DFT-PBEsol gives KInO₂ (space group R3̄m) a ΔH_f of -1.65 eV per atom.
In experiments on Mn3ReO6 (P21/c), the ordered moment is 4.5 μB (for Mn, 10 K, powder neutron diffraction) and the ordered moment is 1 μB (for Re, 10 K, powder neutron diffraction). DFT-HSE06 gives Mn₃ReO₆ (space group P1) a size of the largest magnetic moment inside any manganese atomic sphere of 4.20 μB and a size of the largest magnetic moment inside any rhenium atomic sphere of 0.41 μB.
r2SCAN+U gives GdVF₆ (space group Fm3̄m) a m(Gd) of 6.84 μB and a m(V) of -1.54 μB.
r2SCAN+rVV10 with dielectric-dependent hybrid r2SCAN band edges gives the tetragonal InGaSb₂(100) [zincblende (110)]/cubic ZnTe(110) heterointerface (remark: not checked against measurements) a valence-band offset (InGaSb₂ minus ZnTe) of 1.08 eV and a conduction-band offset (InGaSb₂ minus ZnTe) of -1.17 eV.
DFT-HSE06 predicts that CuMnSnS₄ (space group Imma) has a computed single-spin-channel band gap of 1.28 eV.
DFT-r2SCAN predicts that Co3Ga2Ge (space group Cmmm) has a Co phonon band center of 176 1/cm, a Ga phonon band center of 184 1/cm and a Ge phonon band center of 189 1/cm.
r2SCAN+rVV10 gives the (201̄) face of B₄C (space group Cm) (remark: may be polar) a surface energy γ of 3.14 J m⁻².
DFT-r2SCAN gives Na₂PtH₈ (space group C2/m) a VB1–VB2 splitting of 0.00 eV.
r2SCAN + spin-orbit coupling gives hole carriers in CaZn₂Sb₂ (space group P3̄m1) (remark: The undoped crystal's own electrons and holes change the coefficient by 10 μV/K or more up to 10¹⁹ per cm³ at 300 K, up to 10¹⁹ at 600 K and up to 10²⁰ at 900 K, and the second set's often at heavier doping and lower temperature too. Those values, of which some even have their sign reversed, hang on the overlap, and on giving electrons and holes the same relaxation time. r2SCAN can close a real gap. HSE06 gives these bands a gap of 0.27 eV) a Seebeck coefficient (1e+18 cm⁻³ doping, 300 K) of -66 μV K⁻¹, a Seebeck coefficient (1e+19 cm⁻³ doping, 300 K) of 59 μV K⁻¹ and a Seebeck coefficient (1e+20 cm⁻³ doping, 300 K) of 59 μV K⁻¹.
r2SCAN+rVV10 predicts that Ag(PF₆)₂ (space group P1̄) has a hole effective mass at 10° from the normal to the bc plane of 5.8 m_e and an effective hole mass at 13 degrees from the direction perpendicular to the a–c plane of 30 m_e.
DFT-HSE06 gives ordered Sn₀.₇₅Ge₀.₂₅Se (space group Cm) (remark: doubtful: it includes the strain energy of another functional's geometry) an E_mix (ref. GeSe and SnSe, both I4/m) of 5.840 meV per atom.
In the lab, Ba2GeTe2Se2 (P21/m) shows a volume of 33.13 Å³/atom (diffraction). r2SCAN+rVV10 gives Ba2GeTe2Se2 (space group P21/m) a mean atomic volume of 33.8 Å³ per atom.